First-principles data

Formula  Space group  System  Theory  Remark  Result  experiment
cubic MgSe4Zn3  P-43m  p-type carriers  r2SCAN + SOC  -  (PF/τ)_max (300 K) 7.6 ×10¹⁰ W/(m K² s); (PF/τ)_max (600 K) 28 ×10¹⁰ W/(m K² s); (PF/τ)_max (900 K) 56 ×10¹⁰ W/(m K² s)  -
Hf2V3Co  R-3m  -  MACE-MPA-0 (machine-learned potential)  -  elastic tensor component C44 49.57 GPa; ν (Hill average) 0.355; longitudinal wave velocity of the polycrystalline aggregate 4.667 km/s; polycrystalline shear wave velocity 2.211 km/s; θD from the mean sound velocity 296.4 K  -
tetragonal CoGe4Mn  I4/m  -  DFT (r2SCAN)  -  atomic volume 15.1 A^3/atom  -
α-BeI2  -  Ga_Be, equilibrated with the crystal's decomposition phases  r2SCAN+rVV10 with HSE06 band edges  -  formation energy with the Fermi level at midgap 1.46 eV  -
rutile-type O2Zr  -  F_O, with 12.5% fluorine  DFT (r2SCAN)  -  unit cell dimension a 4.950 angstrom; length of lattice vector c 3.246 angstrom; mean distance between the dopant and its 3 nearest neighbours 2.322 angstrom; atomic volume change ΔΩ/Ω0 2.787 %  -
orthorhombic CuFeO6Pb2Sr2  Pnc2  -  r2SCAN + SOC  -  magnetic anisotropy constant K 0.29 MJ/m³; magneto-crystalline anisotropy energy E_MCA 0.34 meV per magnetic atom  -
rhombohedral Au4BiCa3  R-3m  -  DFT (r2SCAN)  -  volume-specific absorption cross-section σ_abs/V of a small sphere in H₂O (400–700 nm) 19 μm²/μm³; volume-specific absorption cross-section σ_abs/V of a small sphere in H₂O (700–1350 nm) 4.7 μm²/μm³  -
monoclinic As8Be7Mg5  C2/m  -  r2SCAN+rVV10  -  crystallographic density Dx 3.97 g/cm3; ΔE vs. competing phases 25 meV per atom; crystal binding energy relative to isolated atoms 3.50 eV atom⁻¹  -
monoclinic CoNbPt6  C2/m  -  DFT (r2SCAN)  -  magnetic moment per atom 0.31 μB per atom  -
RbGeVTe3  P21/m  -  r2SCAN+rVV10  -  Curie temperature 147 K; T_MFA 911 K; paramagnetic Curie temperature θp 911 K; energy width of the spin-wave spectrum 397 meV  -
tetragonal InPd7Sn2  I4/mmm  -  DFT (r2SCAN)  -  CIE L* 83; CIE 1976 a* coordinate 0.00; color parameter b* 5; CIELAB chroma C* 5  -
YN  P63/mmc  -  HSE06 + SOC  -  thermoelectric power of the undoped crystal parallel to the a axis at 900 K -371 uV/K; c-axis Seebeck coefficient αc (undoped, T = 900 K) 136 uV/K  -
Mo3Cr3B4  Amm2  -  DFT (r2SCAN)  -  number of electrons in occupied 4d states per Mo atom 5.1; band center ε_4d − EF of occupied Mo states -3.78 eV; number of electrons in occupied 3d states per Cr atom 5.0; band center ε_3d − EF of occupied Cr states -2.53 eV; number of electrons in occupied 2p states per B atom 2.5; band center ε_2p − EF of occupied B states -4.59 eV  -
Mo4BP3  P63/mmc  spin-orbit: if heavy  isotropic Eliashberg theory in r2SCAN  -  isotropic Eliashberg Tc (r2SCAN, SOC-corrected where applicable) 3.6 K  -
KCuS  Pnma  Mn on Cu's site  r2SCAN+rVV10 with HSE06 band edges  -  ZPL energy for electron capture by the +1 charge state 1.73 eV; lattice relaxation energy for electron capture by the +1 charge state 0.30 eV; average vibrational quantum for electron capture by a centre of charge +1 20 meV; peak emission energy Eem for electron capture at charge +1 (if radiative) 1.43 eV  -
YPt2 (111) (Fd-3m)/PbO (100) (Pbcm) junction  -  -  r2SCAN+rVV10  this method failed a lab check: work of separation  interfacial work of separation 0.974 J m-2  -
orthorhombic Co5MoTaW  Amm2  -  DFT (r2SCAN)  -  electronic DOS in a window of about ±0.2 eV centered on the Fermi energy 0.787 states/eV per atom; degree of spin polarisation around EF 6.04 %; largest atomic spin magnetic moment 1.381 Bohr magnetons  -
KNpGeBr6  P-31c  -  r2SCAN+rVV10  -  convex hull distance ΔE_hull 55 meV per atom; crystal binding energy relative to isolated atoms 3.55 eV atom⁻¹; crystallographic density Dx 4.31 g/cm3; DFT+SOC formation energy -1.430 eV atom⁻¹  -
orthorhombic AlScY2  Imm2  -  DFT (r2SCAN)  -  plasma frequency 2.87 eV; root-mean-square Fermi velocity 2.97 ×10⁵ m/s; electrical resistivity times electron MFP 18.7 ×10⁻¹⁶ Ω m²; minimum plasma frequency 2.34 eV; maximum plasma frequency 3.23 eV; product of bulk resistivity and mean free path (ρ0λ) along the optimal axis 15.7 ×10⁻¹⁶ Ω m²  -
BaMg2P2 (10-11) (P-3m1)/PbS (100) (Fm-3m) stack  -  -  r2SCAN+rVV10 with HSE06 band edges  -  valence band offset Ev(BaMg2P2) − Ev(PbS) -0.366 eV; conduction band offset Ec(BaMg2P2) − Ec(PbS) 0.947 eV  -
monoclinic Cl3CuZn  C2/m  -  r2SCAN+rVV10  -  me* 0.41 m₀  -
monoclinic Cd3ClI2P  Pm  -  DFT (r2SCAN)  -  r2SCAN gap without SOC 1.66 eV  -
rhombohedral Au2BaMg  R-3m  -  DFT (r2SCAN)  -  average Bader volume of Ba 29.0 Å³; average Bader volume of Mg 8.3 Å³; average Bader volume of Au 35.3 Å³  -
tetragonal Cs3F6Y  I4/mmm  -  DFT (r2SCAN)  -  atomic volume 25.3 A^3/atom  volume 23.21 Å³/atom (diffraction)
rhombohedral Ge2NiSr  R-3m  -  DFT (r2SCAN)  -  average Bader volume of Sr 19.6 Å³; average Bader volume of Ni 15.9 Å³; average Bader volume of Ge 22.7 Å³  -
ferroelectric LiO3Ta  -  electrons in the conduction band  HSE06 + SOC  -  thermopower S with 1e+18 carriers/cm³ at 900 K -813 uV/K; thermopower S with 1e+19 carriers/cm³ at 900 K -614 uV/K; thermopower S with 1e+20 carriers/cm³ at 900 K -417 uV/K; thermopower S with 1e+21 carriers/cm³ at 900 K -221 uV/K  -
MgAg2Al2  C2/m  at 3 GPa  hybrid DFT (HSE06)  -  lowest zone-center optical phonon frequency (negative if imaginary) 66.83 cm⁻¹  -
cubic Hf3N3Zr  I-43m  -  DFT (r2SCAN)  -  bulk modulus K 222 GPa  -
hexagonal AlC2TiW2  P6_3/mmc  -  DFT (r2SCAN)  -  average Bader volume of Ti 7.6 Å³; average Bader volume of W 16.6 Å³; average Bader volume of Al 11.1 Å³; average Bader volume of C 10.3 Å³  -
monoclinic AgBiPb  C2/m  -  hybrid DFT (HSE06)  doubtful: the cells may differ in a second way, such as a distortion that only some of them made, so their differences needn't come from the stated change  electronic DOS in a window of about ±0.2 eV centered on the Fermi energy 0.287 states/eV per atom  -
monoclinic In2S5  C2/m  -  hybrid DFT (HSE06)  -  theoretical min. direct gap 2.04 eV  -
monoclinic CrDyN4Pr  P2_1/m  -  DFT (r2SCAN)  -  EFG tensor eigenvalue Vzz for Cr 2.67 ×10²¹ V/m²; EFG asymmetry parameter η at the Cr site 0.38; magnitude of the Cr quadrupole coupling constant 9.68 MHz; Cr NQR frequency ν_NQR (highest line) 4.95 MHz  -